First-principles data

When Gd3In5 [Cmcm] is calculated with DFT-r2SCAN, the formation enthalpy is -0.59 eV per atom.

We ran DFT-r2SCAN on Co2Al2Si [P-4c2] and found that its formation enthalpy is -0.30 eV per atom.

We ran MS1 on La5NS4 [I4/mmm] (remark: doubtful: it includes the strain energy of another functional's geometry) and found that its formation enthalpy is -2.03 eV per atom.

When HfTiNi2Si8 [P2/m] is calculated with PET-OMat-S (machine-learned potential), the formation enthalpy is -0.34 eV per atom.

When Nb2BS MAX phase is calculated with DFT-r2SCAN, the formation enthalpy is -1.02 eV per atom.

We ran optB88-vdW on Pt5Al6 [Immm] (remark: doubtful: it includes the strain energy of another functional's geometry) and found that its formation enthalpy is -0.94 eV per atom.

When Ti2AlSi3 [Amm2] is calculated with DFT-r2SCAN, the formation enthalpy is -0.55 eV per atom.

We ran DFT-r2SCAN on FeAlGe [I4mm] and found that its formation enthalpy is -0.04 eV per atom.

When chalcopyrite LiGaTe2 [I-42d] is calculated with HSEsol, the formation enthalpy is -0.73 eV per atom.

When TaVSi [Fmmm] (NM calculation) is calculated with DFT-r2SCAN, the formation enthalpy is -0.47 eV per atom.

When Sr2TaMoO6 [I4/m] is calculated with r2SCAN+U, the formation enthalpy is -3.10 eV per atom.

When GaY2BP4 [Pm] is calculated with DFT-HSE06, the formation enthalpy is -0.72 eV per atom.

We ran DFT-r2SCAN on Sr2Mg3O5 [P-1] and found that its formation enthalpy is -2.85 eV per atom.

We ran DFT-PBEsol on Ti2Nb2WRu3 [I4mm] and found that its formation enthalpy is -0.39 eV per atom.

When C3H12BN [R3m] is calculated with r2SCAN+rVV10, the formation enthalpy is -0.18 eV per atom.

When FrU(PO4)2 [P-3m1] is calculated with r2SCAN+U, the formation enthalpy is -2.83 eV per atom.

We ran DFT (LDA) on Na2HgSnSe4 [I-4] (remark: doubtful: it includes the strain energy of another functional's geometry) and found that its formation enthalpy is -0.58 eV per atom.

When Ca3Ni4Ga7 [C2/m] is calculated with DFT-r2SCAN, the formation enthalpy is -0.44 eV per atom.

In the lab, GaN (P63mc) shows a formation enthalpy of -160 kJ/mol, or -0.81 eV/atom (298 K, thermochemical tables). When wurtzite GaN [P63mc] is calculated with r2SCAN-L, the formation enthalpy is -0.57 eV per atom.

We ran DFT-r2SCAN on PdAs4 [P21/c] and found that its formation enthalpy is -0.16 eV per atom.

When D019 Ti3In [P63/mmc] is calculated with DFT-PBEsol, the formation enthalpy is -0.18 eV per atom.

When SrCaZnGe [F-43m] is calculated with DFT-r2SCAN, the formation enthalpy is -0.47 eV per atom.

We ran DFT-HSE06 on SrTaNO2 [P4mm] and found that its formation enthalpy is -2.49 eV per atom.

When double perovskite Ba2CoWO6 is calculated with PBE+D3, the formation enthalpy is -2.37 eV per atom.